First-principles data

With mTASK, we obtain for Sc12Al4PO23 (P1) a largest local magnetic moment (spin contribution) of 0.359 μ_B.

With MS1, we obtain for neutral Va_In (site 3 of 3) in KIn5S8 (C2/m) (28-site supercell) (remark: doubtful: the cell, or its vacuum, may be too small for this result) a largest local magnetic moment (spin contribution) of 0.293 μ_B.

With rev-vdW-DF2, we obtain for iron tetrafluoride (Cmmm) (remark: not the ground state) a largest local magnetic moment (spin contribution) of 3.188 μ_B.

With MN15-L, we obtain for Sn_Mg in dimagnesium carbide (Fm-3m) (1 of 32 replaced) a largest local magnetic moment (spin contribution) of 0.082 μ_B.

Calculations on NaLiMnI2Br2 (C2) with PBE0-1/3 yield a largest local magnetic moment (spin contribution) of 4.564 μ_B.

With rVV10+U, we obtain for fluorite neptunium dioxide a largest local magnetic moment (spin contribution) of 2.714 μ_B.

Calculations on the Sr2MnO3F(100) surface (P4/nmm) (7.6-Å-thick slab) with r²SCAN+rVV10 (remark: not the ground state) yield a largest local magnetic moment (spin contribution) of 3.311 μ_B.

Calculations on Cs2MnCdBr6 (P-3m1) (superlattice with a 1 + 1 repeat) with SOGGA yield a largest local magnetic moment (spin contribution) of 4.372 μ_B.

Calculations on VGaF3 (Pm-3m) (ε_biax = +2% in the (001) plane) with MS1 yield a largest local magnetic moment (spin contribution) of 2.670 μ_B.

Calculations on LuCo (Pm-3m) with MS-PBEl yield a largest local magnetic moment (spin contribution) of 1.043 μ_B and a ΔE relative to Cmcm of -121.2 meV atom⁻¹.

With PBEsol+SOC, we obtain for RbGdTe4 (P4/nbm) a largest local magnetic moment (spin contribution) of 6.710 μ_B and a max. abs. orbital moment on a single atom of 0.121 μ_B.

With MS1, we obtain for CaCo3SiGe3O12 (R-3) a largest local magnetic moment (spin contribution) of 2.705 μ_B.

Calculations on the (010) surface of Ca2NiWO6 (P21/c) (8.3 Å film) with HSE yield a largest local magnetic moment (spin contribution) of 1.757 μ_B.

Calculations on Ir substituting for Mg in akimotoite (MgSiO3) (R-3) (1 in 14) with r²SCAN (remark: doubtful: differences from other cells or methods may come from unequal k-meshes, smearings or other settings) yield a largest local magnetic moment (spin contribution) of 0.702 μ_B.

Experimentally, KCrS2 (R-3m) has an ordered moment of 3.04 μB (for Cr, by neutron scattering). Calculations on potassium chromium disulfide (R3m) with GGA-PBEsol yield a largest local magnetic moment (spin contribution) of 2.833 μ_B.

With r²SCAN+rVV10, we obtain for copper metasilicate (Pmma) (-1.5% [010] uniaxial strain) (remark: not the ground state) a largest local magnetic moment (spin contribution) of 0.694 μ_B.

Calculations on a (100) surface slab of Hf4Se (roughly 8 Å in thickness, outermost Hf sites occupied by Ti) with GGA-PBEsol (remark: doubtful) yield a largest local magnetic moment (spin contribution) of 0.888 μ_B.

With HSE12s, we obtain for SbNiF6 (R-3) (under 6 GPa pressure) a largest local magnetic moment (spin contribution) of 1.790 μ_B.